{"formula": "Tm2PtO2S2Cl2", "sg": "P-3m1", "xc": "vdW-DF-cx", "formation energy [eV per atom]": -2.3}
{"formula": "Rb2PtTe2", "sg": "Immm, orthorhombic", "xc": "DFT (PBEsol)", "minimum optical phonon frequency ω_min at the Γ point (imaginary modes negative) [cm^-1]": 42.34, "Tr(κ_L)/3 at room temperature [W/m·K]": 1.449, "isotropic average of the lattice thermal conductivity tensor at room temperature in the absence of isotopic disorder [W/m·K]": 1.457}
{"formula": "fluorite-type LaH2", "sg": "Fm-3m", "case": "+2% biaxial strain in the (001) plane", "xc": "PBE+SOC", "density of states within about 0.2 eV of the Fermi energy [states/eV per atom]": 0.326, "average v_F [10⁵ m/s]": 4.976}
{"formula": "dibarium ferrite (Ba2Fe2O5)", "sg": "Pbam, orthorhombic", "xc": "r2SCAN+U", "largest atomic magnetic moment [μB]": 3.73, "saturation magnetisation μ_0M_s [T]": 0.00, "min(E_non-FM) − E_FM [meV per magnetic atom]": -261, "observed": "BaFeO2.5 (monoclinic vacancy-ordered perovskite, P21/c): ordered moment = 3.8 μB (for Fe, 300 K, neutron powder diffraction)"}
{"formula": "rock-salt EuS", "sg": "Fm-3m", "xc": "DFT (PBE)", "density ρ [g cm⁻³]": 6.10, "E_compound − E_competing phases [meV atom⁻¹]": -478, "crystal binding energy relative to isolated atoms [eV per atom]": 4.68, "electronic DOS g(E_F) [per eV per atom]": 0.51, "observed": "density = 5.75 g/cm³ (cubic), cohesive energy = 204.8 kcal/mol (298 K)"}
{"formula": "LuI2Br", "sg": "C2, monoclinic", "xc": "r2SCAN+rVV10", "magnetic moment [μ_B/atom]": 0.0}
{"formula": "BeF2", "sg": "I213", "xc": "DFT (r2SCAN)", "density ρ [g cm⁻³]": 1.81, "E_compound − E_competing phases [meV atom⁻¹]": 70, "crystal binding energy relative to isolated atoms [eV per atom]": 5.29, "observed": "BeF2 (amorphous, vitreous): density = 2 g/cm³; BeF2 (phase not stated): cohesive energy = 5.13 eV per atom (heats of formation)"}
{"formula": "lithium fluoride (LiF)", "sg": "Fm-3m, cubic", "xc": "PBE0", "formation energy [eV per atom]": -3.1, "observed": "formation enthalpy = -612.1 kJ/mol (cubic, 298 K)"}
{"formula": "FeMoO3", "sg": "P-1", "xc": "r2SCAN+U", "formation energy [eV per atom]": -1.8}
{"formula": "TiNbMoRu", "sg": "F-43m, cubic", "xc": "DFT (r2SCAN)", "density of states within about 0.2 eV of the Fermi energy [states/eV per atom]": 0.763, "average v_F [10⁵ m/s]": 4.116, "modulus of rigidity (Hill average) [GPa]": 93.98, "E_Hill [GPa]": 247.1, "elastic stiffness coefficient c11 [GPa]": 403.4, "elastic stiffness coefficient c12 [GPa]": 131.5}
{"formula": "NaBeSb", "sg": "P63/mmc, hexagonal", "xc": "hybrid DFT (HSE06)", "magnetic moment [μ_B/atom]": 0.0}
{"formula": "NaHSO4·H2O", "sg": "Cc, monoclinic", "xc": "DFT (r2SCAN)", "density ρ [g cm⁻³]": 2.11, "E_compound − E_competing phases [meV atom⁻¹]": 12, "crystal binding energy relative to isolated atoms [eV per atom]": 3.96, "observed": "density = 2103 kg/m³, or 2.103 g/cm³ (287 K)"}
{"formula": "Cu3MoO6", "sg": "P1, triclinic", "xc": "hybrid DFT (HSE06)", "computed smallest valence-to-conduction band separation at the same k-point [eV]": 2.89}
{"formula": "Li4SeS2", "sg": "P4mm, tetragonal", "xc": "DFT (r2SCAN)", "mean atomic volume [Å³ per atom]": 19}
{"formula": "rubidium hexaiodopalladate (Rb2PdI6)", "sg": "C2/m, monoclinic", "xc": "r2SCAN+rVV10", "computed E_gap [eV]": 0.5}
{"formula": "PN2", "sg": "Pa-3, cubic", "xc": "DFT (r2SCAN)", "K_0 [GPa]": 190}